We ran PBEsol+SOC on Cs2MoBr5 in P4/mmm (remark: not the ground state) and found that its net spin moment is 0.37 Bohr magnetons per atom.
We ran r²SCAN on LaYCo2C2 in P-4m2 and found that its net spin moment is 0.00 Bohr magnetons per atom.
When FeRh3Al2 in P4/mmm (-1.6% biaxial strain in the (001) plane) is calculated with rSCAN, the net spin moment is 0.73 Bohr magnetons per atom.
We ran optB88-vdW on C20H16Br4FeS8Se8 in P-1 (-2.4% biaxial strain in the (010) plane) and found that its net spin moment is 0.08 Bohr magnetons per atom.
We ran vdW-DF-cx on Sr2AuSb in Fm-3m and found that its net spin moment is 0.00 Bohr magnetons per atom.
When Li3TmS3 in R-3 is calculated with HSE (remark: 4f moments left out), the net spin moment is 0.00 Bohr magnetons per atom.
We ran r²SCAN on Pr2CuTaO6 in P2_1/c (remark: 4f moments left out) and found that its net spin moment is 0.00 Bohr magnetons per atom.
We ran r²SCAN on V3Co2Ga2 in R-3m and found that its net spin moment is 0.00 Bohr magnetons per atom.
We ran PBEsol+SOC on Fe5As in Cmmm and found that its net spin moment is 1.64 Bohr magnetons per atom.
When PuCu2 in Imma is calculated with r²SCAN, the net spin moment is 0.00 Bohr magnetons per atom.
We ran HSE06+D3 on USi3 in Pm-3m (remark: in its own antiferromagnetic order) and found that its net spin moment is 0.00 Bohr magnetons per atom.
When Cr2MnAl in P4mm is calculated with r²SCAN, the net spin moment is 0.75 Bohr magnetons per atom.
We ran r²SCAN on PrPtSi in P6_3/mmc (remark: 4f moments left out) and found that its net spin moment is 0.00 Bohr magnetons per atom.
We ran OFR2 on gamma′-trinickel aluminide in Pm-3m and found that its net spin moment is 0.19 Bohr magnetons per atom. In experiments on Ni3Al (Pm-3m), the saturation moment per atom is 0.0563 μB (magnetization measurement).
When Co5CuTi6 in Cmmm (+2% biaxial strain in the (100) plane) is calculated with GGA-PBEsol, the net spin moment is 0.22 Bohr magnetons per atom.
When Ru3Al2Co7 in P3m1 is calculated with GGA-PBEsol, the net spin moment is 0.65 Bohr magnetons per atom.
When VCu8 in I4/mmm (on the lattice of VRh8) is calculated with WC, the net spin moment is 0.33 Bohr magnetons per atom.
We ran r²SCAN on Ba2CaCu2HgO6 (Hg-1212) in P4/mmm and found that its net spin moment is 0.00 Bohr magnetons per atom.
We ran r²SCAN on PrRh2Zn4 in I4/mmm (remark: 4f moments left out) and found that its net spin moment is 0.00 Bohr magnetons per atom.
When Zn2Sn2SbAs3 in C2 is calculated with r2SCAN+rVV10, the net spin moment is 0.00 Bohr magnetons per atom.
When LiVCl4 in P-1 is calculated with r2SCAN+U+rVV10, the net spin moment is 0.00 Bohr magnetons per atom.
We ran r²SCAN on KYMgCdSe2S2 in R3m and found that its net spin moment is 0.00 Bohr magnetons per atom.
We ran r2SCANh on CuV2O6 (copper metavanadate) in P-1 (remark: the magnetic order is undecided) and found that its net spin moment is 0.11 Bohr magnetons per atom.
When La5CuAg4 in P4/mmm is calculated with r²SCAN, the net spin moment is 0.00 Bohr magnetons per atom.
We ran HSE on LiNi3O4 in C2/m (remark: the magnetic order is undecided) and found that its net spin moment is 0.00 Bohr magnetons per atom.
We ran r²SCAN on K3Ac2PuO6 in C2/m and found that its net spin moment is 0.00 Bohr magnetons per atom.
We ran r2SCAN+rVV10 on Sc3Ni2 in P4/mbm and found that its net spin moment is 0.00 Bohr magnetons per atom.
When MnSe (manganese(II) selenide) in P6_3/mmc (spins up-up-down-down) is calculated with LDA, the net spin moment is 0.00 Bohr magnetons per atom.
When Ti3GeO8 in P4_122 is calculated with r²SCAN, the net spin moment is 0.00 Bohr magnetons per atom.
We ran r²SCAN on kesterite Ag2CdSnSe4 and found that its net spin moment is 0.00 Bohr magnetons per atom.
When MnAu3Cd in P2_1/m is calculated with GGA-PBEsol, the net spin moment is 0.82 Bohr magnetons per atom.
When MnCoGa2 in P4/mmm is calculated with r²SCAN, the net spin moment is 0.65 Bohr magnetons per atom. Experimentally, MnCoGa2 (Fm-3m) has a saturation moment per atom of 0.335 μB (5 K, magnetometry).